DFT results

- tetragonal C1 N2 Ta1 Zr2 in I4/mmm: r²SCAN density 9.48 g/cm³, cohesive energy 7.57 eV/atom, states at Fermi level 0.28 per eV per atom
- scheelite erbium orthovanadate: r²SCAN density 6.80 g/cm³, energy above competing phases 23 meV/atom
- gallium antimonide: PBE volume 29.9 Å³ per atom
- hexagonal Al3 Co1 Lu3 Si2 in P-62m: PBE density 7.46 g/cm³, energy above competing phases -57 meV/atom, cohesive energy 4.81 eV/atom, states at Fermi level 0.29 per eV per atom
- Sr4Fe4O11 in Cmmm: r²SCAN largest atomic moment 3.68 μB, magnetisation 0.00 T, lead of parallel spins over the best other order -166 meV per magnetic atom [experiment: ordered moment = 3.55 μB (for Fe, the largest, as the other Fe site stays paramagnetic)]
- cubic As6 Ca4 Rh7 in Im-3m: r²SCAN net magnetic moment 0.00 μB per atom
- elpasolite Cs2NaYBr6 in Fm-3m: r²SCAN (remark: doubtful) hole mass (harmonic mean over directions) 1.405 m_e
- NbMoBC in Cmcm: PBE formation energy -0.58 eV per atom